Calculated properties

(010)-oriented PdPtSi2 surface (Pmn2_1), d_slab = 5.6 Å / DFT (PBEsol) / work function 5.1 eV
Ge2BiSb3Te8 (Cm), nanosheet, 2 ML / rev-vdW-DF2 (remark: doubtful) / work function 4.4 eV
HfSeTe, nanosheet, 2L, parallel, top-layer Te over bottom-layer Se / optB88-vdW / work function 5.1 eV
Fe2AsCl (P4mm), sheet, 2 layers / DFT-LDA (remark: doubtful) / work function 5.3 eV
(11-20)-oriented MoW2TaN4 surface (P3m1), d_slab = 4.3 Å / DFT (r2SCAN) / work function 4.0 eV
(011)-oriented Mg4NdCa2Ge4 surface (Immm) / DFT (r2SCAN) / work function 2.3 eV
MoP, (10-10) film, about 8 Å thick / DFT-LDA / work function 5.0 eV
NiAs-type ScTe (P63/mmc), (10-11) surface / r2SCAN+rVV10 / work function 2.7 eV
1T-tantalum disulfide, nanosheet, 2 ML / r2SCAN+rVV10 / work function 5.2 eV; vs measured: TaS2 (P-3m1): work function 5.2 eV
(110)-oriented Al3CoPtIr surface (P4mm), d_slab = 6.1 Å / DFT (PBE) / work function 5.0 eV
(001)-oriented In5Hg5As6Se4 surface (P-4m2) / DFT (PBE) / work function 5.4 eV
(11-20)-oriented CuAl surface (P-6m2), d_slab = 12.4 Å / DFT-LDA / work function 4.3 eV
(11-20)-oriented TaHf surface (R-3m), d_slab = 9.1 Å / DFT (PBE) / work function 2.9 eV